r²SCAN predicts that AgInCr4S8 (F-43m) has a largest local moment of 2.78 μB and a saturation magnetic polarisation Js of 0.52 T. PET-MAD-S 1.6 (machine-learned potential) predicts that WGe₂ (I4/mmm, No. 139) has a Voigt–Reuss–Hill shear modulus of 138.1 GPa, a Young's modulus E in the Hill approximation of 326.7 GPa, a c11 of 319.9 GPa, a c12 of 104.3 GPa, a c13 of 81.82 GPa and a c33 of 368.4 GPa. r²SCAN gives Nb₂CoB₂ (P4/mbm, No. 127) a heat of formation of -0.66 eV/atom. r²SCAN predicts that DyPd₂Ga₃ (P6/mmm, No. 191) has a heat of formation of -0.79 eV/atom. r2SCAN+rVV10 predicts that Li₁₂(PO₂S₂)(PO₄)₃ (Cm, No. 8) has a net magnetization of 0.00 μB/atom. PBEsol on HSE06 bands with spin–orbit coupling gives ZnTe (F-43m) an electron mobility averaged over all directions at 300 K of 1419 cm²/(V s), a directionally averaged electron mobility in the plane of the applied strain at T = 300 K of 1419 cm²/(V s), a 300 K electron mobility, perpendicular to the plane of strain of 1419 cm²/(V s), a Tr(μh)/3 at T = 300 K of 166.1 cm²/(V s), a mean in-plane hole mobility at 300 K (plane of strain) of 166.1 cm²/(V s) and a hole mobility μ⊥ at 300 K (perpendicular to the strain plane) of 166.1 cm²/(V s). Experiment gives ZnTe (F-43m) an electron mobility of 330 cm²/(V s) (300 K, highest reported) and a hole mobility of 100 cm²/(V s) (zinc blende, approximate). r²SCAN predicts that B2 AuMg (Pm-3m) has an average volume per atom of 17.5 Å^3/atom. Measurements on it find a volume of 17.31 Å³/atom (diffraction). r²SCAN gives VMoC (I4̄m2, No. 119) a bulk elastic modulus of 219 GPa. r²SCAN gives KNa₂CuO₂ (I4mm, No. 107) (at 8 GPa) a ΔV/V0 of -14.85 %. r2SCAN+rVV10 predicts that Li₂BeF₄ (Cmcm, No. 63) has a lowest optic-mode frequency ω_opt,min of 102 cm^-1, a highest Γ-point phonon frequency including LO–TO splitting of 979 cm^-1, a summed width of the hyperbolic frequency windows of 575 cm^-1 and a lowest polar phonon frequency of 136 cm^-1. r²SCAN predicts that Pd₃CdH₂ (021) (Cmmm, No. 65) has a vacuum work function of 4.88 eV. HSE06 predicts that Tl₂CO₃ (C2/m, No. 12) has an average volume per atom of 20.9 Å^3/atom. GGA-PBE predicts that Na₇LiO₄ (P4̄3m, No. 215) has a highest zone-center phonon frequency of the computed cell of 372.4 cm^-1. r2SCANh gives baddeleyite-type HfO₂ a net magnetization of 0.00 μB/atom. r2SCAN+rVV10 gives NaOsO3 (R-3) a heat of formation of -1.43 eV/atom. r2SCAN+rVV10 predicts that Cs3Au5Te4 (C2/m) has a heat of formation of -0.56 eV/atom. HSE06@PBE gives Ba₂NF (P3̄m1, No. 164) a calculated VBM–CBM gap of 2.60 eV. GGA-PBEsol gives Ca₃AsSb (Pm3̄m, No. 221) an average volume per atom of 31.9 Å^3/atom. r2SCAN+rVV10 gives CuHgSI (Pna2₁, No. 33) a heat of formation of -0.27 eV/atom. GGA-PBE gives Hf₂CuAl (P4/mmm, No. 123) a calculated VBM–CBM gap of 0.00 eV. GGA-PBEsol gives Al4PN3 (P-43m) a mass density of 2.975 g/cm^3, a mean distance to the closest neighbouring atom of 1.993 Å, an a-axis lattice constant of 4.657 Å, an avg. distance from P to its 4 NNs of 2.200 Å and an avg. distance from N to its 4 NNs of 1.963 Å. PET-MAD-S 1.6+D3(BJ) (machine-learned potential) predicts that a sheet of W₂S₃Se (P2/m, No. 10) (2L) has a cleaving energy of 0.50 J m-2. LDA gives D022 TiAl₃ (at 1.5 GPa) a mean density of states in a window of roughly ±0.2 eV centred on EF of 0.431 states/eV per atom and an average vF of 4.608 10⁵ m/s. GFN1-xTB (tight binding) gives GeC (R3̄m, No. 166) (+2.4% (0001) biaxial strain, out-of-plane dimension fixed) a calculated minimum direct band gap of 0.944 eV.